Calculated properties

Task: estimate the r2SCAN+rVV10 result for K₂TlAsS₃ [Cm, No. 8].
Answer: magnetic moment 0.00 μB/atom

Task: estimate the spin-polarised G₀W₀@HSE06 result for rock-salt CoO [Fm-3m] (start: HSE06).
Answer: margin from the conduction edge up to the lowest empty d level by G0W0 from HSE06 0.70 eV

Q: What does r2SCAN+rVV10 give for Cs₂Hf(BO₃)₂ [R3̄m, No. 166]?
A: The volume is 15.2 Å³/atom.

Task: estimate the DFT-r2SCAN result for PbCO₃ [Cc, No. 9].
Answer: magnetic moment 0.00 μB/atom

Task: estimate the DFT-PBEsol result for the (110) surface plane of Zn₂SiO₄-II (film 12.4 angstroms in thickness).
Answer: calculated smallest direct gap 2.256 eV
Experiment gives bulk Zn2SiO4 (willemite, R-3) a band gap of 5.4 eV.

Q: What does DFT-PBE give for a Sc atom occupying a Hf lattice site (next to 1 S and 5 Se) in a sheet of Hf₂ZrS₂Se₄ (1 out of 6)?
A: The substitution energy is 0.21 eV.

Task: estimate the r2SCAN+rVV10, averaged at 300 K result for K2AgPBr6 [R-3].
Answer: mean hole mass 0.40 mₑ

Q: What does HSE06@PBE give for the (100) surface plane of ZnSiO₃ [C2/m, No. 12] (film 5.9 angstroms in thickness)?
A: The surface ionization energy is 8.22 eV.

Q: What does DFT-r2SCAN give for LiTiSiAs [P4/nmm, No. 129]?
A: The formation energy is -0.70 eV/atom.

Task: estimate the DFT-r2SCAN result for HfNbCSi [P4/mmm, No. 123].
Answer: formation energy -0.17 eV/atom

Task: estimate the DFT-r2SCAN result for PbF₂ [Fm3̄m, No. 225] (remark: without LO-TO splitting).
Answer: highest zone-center phonon 250 cm-1
As measured, it has a highest zone-centre phonon of 257 cm⁻¹ (300 K, Raman scattering).

Q: What does DFT-r2SCAN give for LiAl₃CO₃ [Cmc2₁, No. 36]?
A: The electron effective mass is 0.40 m_e.

Task: estimate the DFT-r2SCAN result for KPt₂S₃ [R3̄m, No. 166] (remark: without LO-TO splitting).
Answer: highest zone-center phonon 353 cm-1

Q: What does DFT-r2SCAN give for LiYH₂O [P4/mbm, No. 127]?
A: The density is 4.15 g/cm³, the energy above competing phases is 131 meV/atom and the cohesive energy is 4.20 eV/atom.

Q: What does PET-OMAD-S (machine-learned potential) give for Pd₂CuIn [P6̄m2, No. 187]?
A: The shear modulus (Hill average) is 31.10 GPa, the Young's modulus (Hill average) is 86.44 GPa, the elastic constant C11 is 141.9 GPa, the elastic constant C12 is 107.0 GPa, the elastic constant C13 is 124.8 GPa and the elastic constant C33 is 239.6 GPa.

Task: estimate the DFT-PBEsol result for Sn₂CuIn [P6̄m2, No. 187].
Answer: volume 22.8 Å³/atom

Q: What does DFT-PBE give for Cs₃LiVS₅ [C2/m, No. 12]?
A: The calculated band gap is 1.22 eV.

Q: What does r2SCAN+rVV10 give for NaYCl₄ [P2/c, No. 13]?
A: The density is 2.64 g/cm³, the energy above competing phases is 9 meV/atom and the cohesive energy is 4.30 eV/atom.

Q: What does DFT-r2SCAN give for Cs₃Cl₃F₄ [I4/mcm, No. 140]?
A: The volume is 26.7 Å³/atom.

Q: What does DFT (LDA) give for Y₃MgTl₂ [P3̄m1, No. 164]?
A: The longitudinal speed of sound in a polycrystal is 3.720 km/s, the transverse speed of sound in a polycrystal is 1.997 km/s and the elastic Debye temperature is 226.7 K.

Q: What does DFT-HSE06 give for Zr3TiO8 [Amm2]?
A: The calculated smallest direct gap is 4.463 eV.

Task: estimate the VASP (PBEsol with hybrid band edges) result for a crystal of SnS with indium doping of 10^18.1 per cm³, thermally annealed at 350 °C following 700 °C growth at anion share 1 under hydrogen at 10^−4 bar (remark: hydrogen from H2 or its compound with the anion, whichever gives it the lower chemical potential).
Answer: log10 of the holes per cm³ 19.87 and log10 of the compensating charge per cm³ 17.92

Q: What does DFT-r2SCAN give for PtPS [P2₁/c, No. 14]?
A: The magnetic moment is 0.00 μB/atom.

Q: What does DFT (LDA) give for 4H-Ag?
A: The density of states within about 0.2 eV of the Fermi level is 0.264 states/eV per atom and the mean Fermi velocity is 13.76 10⁵ m/s.